{"formula": "La6Sc3Ni6H (lanthanum scandium nickel hydride)", "sg": "R-3", "case": "non-spin-polarized", "xc": "DFT (r2SCAN)", "mass per unit volume [g/cm³]": 6.31, "cohesive energy per atom [eV atom⁻¹]": 4.42, "N(E_F) [per eV per atom]": 0.908}
{"formula": "Cs3LuCl6 (cesium lutetium chloride)", "sg": "P21/c", "xc": "DFT (r2SCAN)", "mass per unit volume [g/cm³]": 3.45, "signed distance to the hull of all other phases (positive above) [meV per atom]": 24, "cohesive energy per atom [eV atom⁻¹]": 3.87}
{"formula": "CaMnNiGe2 (calcium manganese nickel germanide)", "sg": "P4/nmm", "xc": "DFT (r2SCAN)", "mass per unit volume [g/cm³]": 5.66, "signed distance to the hull of all other phases (positive above) [meV per atom]": 5, "cohesive energy per atom [eV atom⁻¹]": 4.08, "N(E_F) [per eV per atom]": 0.41}
{"formula": "SnBrF", "sg": "Pnma", "xc": "r2SCAN+rVV10", "mass per unit volume [g/cm³]": 4.97, "cohesive energy per atom [eV atom⁻¹]": 3.60}
{"formula": "Ti3V2Zn4B10", "sg": "R3m", "xc": "DFT (PBE)", "mass per unit volume [g/cm³]": 5.34, "cohesive energy per atom [eV atom⁻¹]": 5.57, "N(E_F) [per eV per atom]": 0.29}
{"formula": "intermetallic BaPd3Al2", "sg": "P6/mmm", "xc": "DFT (r2SCAN)", "mass per unit volume [g/cm³]": 7.32, "signed distance to the hull of all other phases (positive above) [meV per atom]": 14, "cohesive energy per atom [eV atom⁻¹]": 4.39, "N(E_F) [per eV per atom]": 0.26}
{"formula": "CsPdF3 (cesium palladium fluoride)", "sg": "P63/mmc", "xc": "DFT (PBE)", "mass per unit volume [g/cm³]": 4.69, "signed distance to the hull of all other phases (positive above) [meV per atom]": 163, "cohesive energy per atom [eV atom⁻¹]": 3.35}
{"formula": "U5Si2P2", "sg": "Cmce", "xc": "DFT (r2SCAN)", "mass per unit volume [g/cm³]": 10.62, "cohesive energy per atom [eV atom⁻¹]": 5.50, "N(E_F) [per eV per atom]": 1.02}
{"formula": "BaZnSn2Se6 (barium zinc tin selenide)", "sg": "P1", "xc": "DFT (r2SCAN)", "mass per unit volume [g/cm³]": 5.10, "signed distance to the hull of all other phases (positive above) [meV per atom]": 34, "cohesive energy per atom [eV atom⁻¹]": 3.41}
{"formula": "IrTeI", "sg": "Pnma", "xc": "r2SCAN+D4", "mass per unit volume [g/cm³]": 9.30}
{"formula": "2H-Ag", "xc": "DFT (r2SCAN)", "mass per unit volume [g/cm³]": 10.35, "a-axis lattice constant [Å]": 2.890, "lattice constant c [Å]": 4.786, "⟨d⟩ from the Ag site to its 12 NNs [Å]": 2.904, "experiment": "a = 2.93, c = 4.79 Å (diffraction); Ag (Fm-3m): density 10.5 g/cm³ (bulk)"}
{"formula": "ScNi4B (scandium nickel boride)", "sg": "P6/mmm", "xc": "DFT (PBE)", "mass per unit volume [g/cm³]": 6.83, "signed distance to the hull of all other phases (positive above) [meV per atom]": 9, "cohesive energy per atom [eV atom⁻¹]": 5.37, "N(E_F) [per eV per atom]": 0.44}
{"formula": "Cs2TlI3", "sg": "P-3m1", "xc": "DFT (r2SCAN)", "mass per unit volume [g/cm³]": 5.20, "cohesive energy per atom [eV atom⁻¹]": 2.61}
{"formula": "MgZnTi2O6", "sg": "R-3", "xc": "DFT (r2SCAN)", "mass per unit volume [g/cm³]": 4.55, "signed distance to the hull of all other phases (positive above) [meV per atom]": 5, "cohesive energy per atom [eV atom⁻¹]": 5.91}
{"formula": "K3FeO4 (potassium iron oxide)", "sg": "Pnma", "xc": "DFT (r2SCAN)", "mass per unit volume [g/cm³]": 2.91, "signed distance to the hull of all other phases (positive above) [meV per atom]": -24, "cohesive energy per atom [eV atom⁻¹]": 3.93}
{"formula": "CdTl2Te4 (cadmium thallium telluride)", "sg": "I-4", "xc": "DFT (PBEsol)", "mass per unit volume [g/cm³]": 6.997, "average nearest-neighbor distance ⟨d_NN⟩ [Å]": 2.842, "a-axis lattice constant [Å]": 6.212, "lattice constant c [Å]": 12.69, "⟨d⟩ from the Tl site to its 4 NNs [Å]": 2.885}
{"formula": "Li7SrIn", "sg": "Amm2", "xc": "DFT (r2SCAN)", "mass per unit volume [g/cm³]": 1.90, "cohesive energy per atom [eV atom⁻¹]": 1.77, "N(E_F) [per eV per atom]": 0.464}
{"formula": "PbZrS3", "sg": "Pnma", "xc": "r2SCAN+rVV10", "mass per unit volume [g/cm³]": 5.65, "signed distance to the hull of all other phases (positive above) [meV per atom]": 33, "cohesive energy per atom [eV atom⁻¹]": 4.99}
{"formula": "K3VO4 (potassium vanadium oxide)", "sg": "P213", "xc": "r2SCAN+rVV10", "mass per unit volume [g/cm³]": 2.80, "signed distance to the hull of all other phases (positive above) [meV per atom]": 13, "cohesive energy per atom [eV atom⁻¹]": 4.78}
{"formula": "LuAsO3", "sg": "R-3", "xc": "DFT (PBE)", "mass per unit volume [g/cm³]": 5.20, "cohesive energy per atom [eV atom⁻¹]": 5.60}
{"formula": "NdPtSb (neodymium platinum antimonide)", "sg": "P63mc", "xc": "DFT (r2SCAN)", "mass per unit volume [g/cm³]": 10.46, "signed distance to the hull of all other phases (positive above) [meV per atom]": 41, "N(E_F) [per eV per atom]": 0.24}
{"formula": "LiCrVF6 (lithium chromium vanadium fluoride)", "sg": "P42nm", "xc": "r2SCAN+rVV10", "mass per unit volume [g/cm³]": 3.79, "signed distance to the hull of all other phases (positive above) [meV per atom]": -7, "cohesive energy per atom [eV atom⁻¹]": 4.89}
{"formula": "Mg2CoH5", "sg": "P4/nmm", "xc": "DFT (r2SCAN)", "mass per unit volume [g/cm³]": 2.93, "cohesive energy per atom [eV atom⁻¹]": 2.78, "experiment": "density 2.882 g/cm³"}
{"formula": "MnIrP", "sg": "Pnma", "xc": "DFT (PBE)", "mass per unit volume [g/cm³]": 11.41, "signed distance to the hull of all other phases (positive above) [meV per atom]": 77, "cohesive energy per atom [eV atom⁻¹]": 5.36, "N(E_F) [per eV per atom]": 0.26}